Simulation summary

orthorhombic Mg$_{3}$NiRh$_{2}$ intermetallic (space group Cmmm)
functional: r²SCAN
nearest-neighbour Mg–Rh distance: 2.62 angstrom
nearest-neighbour Mg–Ni distance: 2.66 angstrom

Sc4P3Se (space group Pm-3m)
functional: PET-OMAD-S (machine-learned potential)
formation energy: -1.6 eV per atom

orthorhombic Ca$_{2}$OBr$_{2}$ (space group Pnma)
functional: r²SCAN
density: 3.28 g cm⁻³
formation energy with respect to competing phases: 17 meV/atom
E$_{coh}$: 4.59 eV per atom

Ag2ScAlSe4 (space group Pmn21, orthorhombic)
functional: r2SCAN+rVV10
max. phonon frequency: 382 cm⁻¹
maximum ω$_{LO}$(Γ): 381 cm⁻¹
average phonon frequency: 155 cm⁻¹
θ$_{D}$ (from mean phonon frequency): 298 K
maximum phonon gap: 49 cm⁻¹
ZPVE: 28.9 meV/atom

hexagonal yttrium zirconium antimonide (Y$_{3}$Zr$_{2}$Sb$_{3}$) (space group P6$_{3}$/mcm)
functional: r2SCAN+rVV10
ratio of absorption cross-section to particle volume for a small sphere suspended in water at wavelengths of 400 to 700 nm: 17 μm²/μm³
ratio of absorption cross-section to particle volume for a small sphere suspended in water at wavelengths of 700 to 1350 nm: 6.9 μm²/μm³

rhombohedral scandium tungsten nitride (ScWN$_{3}$) (space group R3c), hole transport
functional: r2SCAN + SOC
Seebeck coefficient at 600 K and a carrier concentration of 1e+18 cm⁻³: 850 μV K⁻¹
Seebeck coefficient at 600 K and a carrier concentration of 1e+19 cm⁻³: 652 μV K⁻¹
Seebeck coefficient at 600 K and a carrier concentration of 1e+20 cm⁻³: 454 μV K⁻¹
Seebeck coefficient at 600 K and a carrier concentration of 1e+21 cm⁻³: 256 μV K⁻¹

monoclinic tantalum fluoride (TaF$_{5}$) (space group C2/m)
functional: r2SCAN+rVV10 shifted to the HSE06 gap
refractive index at 589 nm for light polarized at 28° to a: 1.56
refractive index for 589 nm light polarised parallel to the b-axis: 1.57
refractive index at 37° from [001] at a wavelength of 589 nm: 1.62

orthorhombic francium calcium aluminum fluoride (FrCaAlF$_{6}$) (space group Imma)
functional: r²SCAN
energy above the hull (EAH): 0.0 meV/atom
density: 4.52 g cm⁻³
ΔE$_{f}$ with SOC: -3.836 eV per atom

trigonal barium lanthanum manganese oxide (BaLa$_{2}$Mn$_{3}$O$_{9}$) (space group P$\bar{3}$c1)
functional: HSE06
calculated spin-resolved band gap (one channel): 4.58 eV

Ag3Hf2F14 (space group P-1)
functional: r²SCAN
volume per atom: 15 Å^3/atom
observed: Ag3Hf2F14 (C2/m): volume 14.76 Å³/atom (diffraction)

TiN in contact with SiGe(110)
functional: r2SCAN with HSE06 band edges
remark: this method failed a lab check: a barrier's change between two nitrides or other such compounds on Si or Ge
E$_{c}$ − E$_{F}$ at the interface: 0.675 eV
E$_{F}$ − E$_{v}$ at the interface: 0.360 eV

1L-BiOBr on a WSi$_{2}$(110) electrode
functional: r2SCAN+rVV10
unrelaxed work of separation W$_{sep}$: 0.511 J m-2
sheet-to-surface distance: 2.969 angstrom
contact work function: 4.325 eV
vacuum level (VL) shift due to the added sheet: -0.024 eV

TaAs$_{2}$(20$\bar{1}$) deposited on SiC$_{2}$N$_{4}$(100)
functional: r2SCAN+rVV10
shortest interfacial contact distance: 2.08 angstrom
interface dipole Δ: -1.03 eV

rhombohedral barium gadolinium tungsten oxide (Ba$_{6}$Gd$_{2}$W$_{3}$O$_{18}$) (space group R$\bar{3}$m)
functional: r²SCAN
asymptotic Curie temperature: 0.42 K

trigonal magnesium zirconium nitride (Mg$_{2}$ZrN$_{2}$) (space group P$\bar{3}$m1)
functional: r2SCAN+rVV10
overall nucleus-to-nucleus thickness of the 2D sheet: 5.03 angstrom
layer strain upon isolation from the bulk: -0.5 %
center-to-center distance between adjacent layers in the bulk: 7.72 angstrom
shortest interlayer contact distance d$_{min}$: 3.23 angstrom

rhombohedral magnesium zirconium oxide (MgZrO$_{3}$) (space group R$\bar{3}$c)
functional: GW (G₀W₀@HSE06)
calculated band-gap energy: 6.3 eV

ThAu2Hg (space group Fm-3m)
functional: r²SCAN
ratio of absorption cross-section to particle volume for a small sphere suspended in water at wavelengths of 400 to 700 nm: 26 μm²/μm³
ratio of absorption cross-section to particle volume for a small sphere suspended in water at wavelengths of 700 to 1350 nm: 3.5 μm²/μm³

monoclinic Bi$_{3}$SbO$_{2}$Se$_{4}$ (space group Cm)
functional: PBEsol
softest optical mode frequency at q = 0 (negative if unstable): 39.58 cm⁻¹

trigonal cesium rubidium bromide (CsRb$_{2}$Br$_{3}$) (space group P$\bar{3}$m1)
functional: r2SCAN+rVV10
conduction-band effective mass: 0.39 m_0

tetragonal Sc$_{2}$SbO$_{2}$ (space group I4/mmm), (103)-oriented surface
functional: r²SCAN
γ$_{surf}$: 0.8 J m-2

Ni4Ge3Si (space group P21/m)
functional: r²SCAN
mean ε2 over 800–2500 nm (interband only, no Drude term): 20

rhombohedral Cu$_{3}$FeCmTi$_{3}$O$_{12}$ (space group R$\bar{3}$)
functional: r2SCAN+U
energy above the hull (EAH): 19 meV/atom
density: 6.70 g cm⁻³
net magnetic moment: 9 μB per formula unit
ΔE$_{f}$ with SOC: -2.406 eV per atom

orthorhombic NiFe$_{2}$SiO$_{6}$ (space group Pbca)
functional: r2SCAN+U
calculated band-gap energy: 2.5 eV

monoclinic bismuth oxide (BiO$_{2}$) (space group C2/c)
functional: r2SCAN's bands fitted to HSE06's (with spin-orbit coupling)
E$_{g}$ used (HSE06+SOC): 2.33 eV

tetragonal ordered Sr$_{0.5}$Ca$_{0.5}$O (space group P4/mmm), under an applied pressure of 6 GPa
functional: PET-OMAD-S (machine-learned potential)
softest optical mode frequency at q = 0 (negative if unstable): 147.3 cm⁻¹
average lattice thermal conductivity at 300 K: 9.559 W m-1 K-1
κ$_{L}$ (⊥ c, 300 K): 10.29 W m-1 K-1
κ$_{L}$ along the c axis at 300 K: 8.100 W m-1 K-1
direction-averaged lattice contribution to the thermal conductivity at 300 K with every element isotopically pure: 9.643 W m-1 K-1

hexagonal BN(0001) grown on hexagonal GaN(0001)A
functional: r2SCAN+rVV10 with HSE06 band edges
VBM of BN relative to GaN: 2.20 eV
CBM of BN relative to GaN: 4.51 eV

orthorhombic lanthanum silver tin germanide (La$_{3}$Ag$_{4}$Sn$_{2}$Ge$_{2}$) (space group Immm)
functional: r²SCAN
mean La Bader volume: 23.4 Å³
mean Ag Bader volume: 21.7 Å³
mean Sn Bader volume: 26.0 Å³
mean Ge Bader volume: 25.8 Å³

cubic HoH$_{2}$, (110)-oriented surface, terminated by half a layer of HoH$_{2}$ over HoH$_{2}$
functional: r²SCAN
γ$_{surf}$: 1.2 J m-2

Pd5Sn (space group R32)
functional: r²SCAN
formation energy: -0.3 eV per atom

orthorhombic Co$_{2}$Pt intermetallic (space group Immm)
functional: r²SCAN
ratio of absorption cross-section to particle volume for a small sphere suspended in water at wavelengths of 400 to 700 nm: 12 μm²/μm³
ratio of absorption cross-section to particle volume for a small sphere suspended in water at wavelengths of 700 to 1350 nm: 3.3 μm²/μm³

Fe4Co3PtNi2 (space group Amm2)
functional: PBEsol
bulk elastic modulus: 205 GPa

monoclinic mercury cobalt neptunium oxide (HgCoNpO$_{6}$) (space group C2/c)
functional: r2SCAN+U
nearest-neighbour Co–O distance: 1.89 angstrom
nearest-neighbour Np–O distance: 1.95 angstrom
nearest-neighbour Hg–O distance: 2.03 angstrom